DFT results

- monoclinic PuTeCl in P21/m, #11: r2SCAN+rVV10 cell volume per atom 32 Å^3/atom
- orthorhombic Zn4TiMg in Pmmm, #47: r2SCAN B0 88 GPa
- L12 Co3Ta, +1.5% biaxial strain in the (001) plane: vdW-DF3-opt1 density of states N(E) averaged over approximately EF ± 0.2 eV 0.946 states/eV per atom, mean Fermi speed 2.592 10⁵ m/s, total energy per atom referenced to zero strain 5.886 meV per atom, mean biaxial stress (tension positive) 5.914 GPa
- orthorhombic CmBr3 in Cmcm, #63: r2SCAN+rVV10 shifted to the HSE06 gap refractive index n along [100] at λ = 589 nm 2.18, index of refraction for b-polarized light (589 nm) 2.06, refractive index along the c axis at 589 nm 2.14
- CsH2PO4 in P21/m: r2SCAN+D4 a-axis lattice constant 4.899 Å, length of lattice vector b 6.251 Å, c lattice constant 7.815 Å, β 107.99 degrees [experiment: a = 7.907, b = 6.388, c = 4.888 Å (monoclinic, paraelectric room-temperature phase, 300 K, powder X-ray diffraction, on the paper's own axes)]
- rhombohedral KBO2 in R-3c, #167: r2SCAN ⟨q_Bader⟩(K) 0.87 e, ⟨q_Bader⟩(B) 2.40 e, ⟨q_Bader⟩(O) -1.63 e
- monoclinic MoW2Ta3 in Pm, #6, V_{Ta}[0] center (next to 5 Ta and 3 W), 36-atom cell: optB88-vdW density of states N(E) averaged over approximately EF ± 0.4 eV 0.763 states/eV per atom
- triclinic C10H7Sb3 in P-1, #2: r2SCAN+rVV10 heat of formation 0.4 eV/atom